Task: estimate the HSE06 hybrid DFT result for Ni16Ti7RuO32 (P-43m).
Answer: volume 10.3 Å^3/atom

Task: estimate the PET-MAD-S 1.6 (machine-learned potential) result for Ag6CdGa (P4/mmm).
Answer: volume 17.5 Å^3/atom

Task: estimate the r2SCAN+U+rVV10 result for CrBrCl (Cm).
Answer: volume 24.7 Å^3/atom

Task: estimate the r2SCAN meta-GGA result for SnInPd4Sr2 (P-3m1).
Answer: volume 23.9 Å^3/atom

Q: What does vdW-DF3-opt2 give for CuCaTeF (P4/nmm) (+0.75% (001) biaxial strain)?
A: The volume is 18.7 Å^3/atom.

Task: estimate the r2SCAN meta-GGA result for PdPtSi2 (P21/m) (-1% (100) biaxial strain).
Answer: volume 14.8 Å^3/atom

Q: What does PET-MAD-S 1.6 (machine-learned potential) give for La4GeAsTe2 (P2/m) (-1% (010) biaxial strain)?
A: The volume is 32.0 Å^3/atom.

Q: What does vdW-DF3-opt2 give for Na2Zn3(SeO3)4 (C2/c)?
A: The volume is 14.1 Å^3/atom.
As measured, it has a volume of 14.16 Å³/atom (293 K, diffraction).

Task: estimate the DFT (PBEsol) result for InAlLi2SeS3 (P1).
Answer: volume 21.7 Å^3/atom

Q: What does r2SCAN meta-GGA give for ordered Hf0.5Zr0.5Cr2 (P-3m1)?
A: The volume is 14.8 Å^3/atom.

Q: What does TM give for ordered Ti0.5Zr1.5Pd (P4mm)?
A: The volume is 18.8 Å^3/atom.

Q: What does MACE-MPA-0 (machine-learned potential) give for In3AlSb2As2 (R3m)?
A: The volume is 31.0 Å^3/atom.

Q: What does r2SCAN meta-GGA give for Mo6CaS8 (R-3)?
A: The volume is 18.7 Å^3/atom.

Q: What does r2SCAN+rVV10 give for Y2TaS5 (P-1)?
A: The volume is 23.4 Å^3/atom.

Q: What does r2SCAN+D3(BJ) give for N (P21) (under 4 GPa pressure)?
A: The volume is 14.2 Å^3/atom.

Task: estimate the SevenNet-l3i5 (machine-learned potential) result for In3AuTa4 (P4/mmm).
Answer: volume 18.8 Å^3/atom